DFT results

CuNiO3 [R-3, No. 148] / r2SCAN meta-GGA / atomic volume: 9.1 A^3/atom
Rh21Ni2Pt [Immm] / DFT (PBEsol) / atomic volume: 13.4 A^3/atom
Sr4Dy2NiGa2O11 [C2/m, No. 12] / r2SCAN meta-GGA / atomic volume: 13.1 A^3/atom
LaY2ScS6 [R3] / r²SCAN+rVV10 / atomic volume: 25.0 A^3/atom
WC-type zirconium monotelluride / mBEEF / atomic volume: 23.6 A^3/atom; vs lab value: volume = 23.63 Å³/atom (diffraction)
cubic hafnium(IV) nitride [I-43d, No. 220] / r2SCAN meta-GGA / atomic volume: 10.7 A^3/atom; vs lab value: volume = 10.75 Å³/atom (diffraction)
Sc4Pd3Al [P4/mmm] / r2SCAN meta-GGA / atomic volume: 18.3 A^3/atom
Ag16Cd8GeSi7S32 [Cm, No. 8] / r²SCANh / atomic volume: 22.3 A^3/atom
Dy2InGe2 [P4/mbm, No. 127] / r2SCAN meta-GGA / atomic volume: 22.5 A^3/atom; vs lab value: volume = 22.20 Å³/atom (120 K, diffraction)
Sc6AlN7 [I4/mmm, No. 139] / DFT (PBEsol) / atomic volume: 10.8 A^3/atom
PtAlO4 [P-421m, No. 113] / PET-OMAD-S (machine-learned potential) / atomic volume: 9.8 A^3/atom
Na2Cu(C5O5)2·6H2O [P-1, No. 2] / r²SCAN+rVV10 / atomic volume: 9.7 A^3/atom; vs lab value: volume = 10.26 Å³/atom (295 K, diffraction)
Ga2Se5 [C2/m, No. 12] / DFT-LDA / atomic volume: 23.2 A^3/atom
MnIn4 [Im-3m, No. 229] / r2SCAN meta-GGA / atomic volume: 24.2 A^3/atom
YFe5Al [Pnma] / r2SCAN meta-GGA / atomic volume: 14.7 A^3/atom
delafossite silver aluminum oxide [R-3m, No. 166], -0.8% strain applied along the [1-100] axis / r2SCAN meta-GGA / atomic volume: 10.9 A^3/atom; vs lab value: unstrained AgAlO2 (P63/mmc): volume = 11.09 Å³/atom (diffraction)
Ba2P [I4/mmm, No. 139] / DFT-LDA / atomic volume: 32.3 A^3/atom
PbIrF6 [R-3, No. 148] / DFT (PBEsol) (remark: doubtful) / atomic volume: 16.3 A^3/atom
PtCd4 [Im-3m, No. 229] / r2SCAN meta-GGA / atomic volume: 24.1 A^3/atom
Ca2Pt3Zn [R-3m, No. 166] / DFT (PBEsol) / atomic volume: 18.0 A^3/atom
AgInTe2 [P-4m2] / r²SCAN+rVV10 / atomic volume: 33.4 A^3/atom; vs lab value: AgInTe2 (I-42d): volume = 33.02 Å³/atom (diffraction)
TiTaRu2 [Fm-3m, No. 225] / DFT (PBEsol) / atomic volume: 14.8 A^3/atom
TcSiO4 [Cmmm] / r2SCAN meta-GGA / atomic volume: 9.3 A^3/atom
InGa5B2Sb8 [R3m, No. 160], -1% strain applied along the [11-20] axis / r2SCAN meta-GGA / atomic volume: 26.7 A^3/atom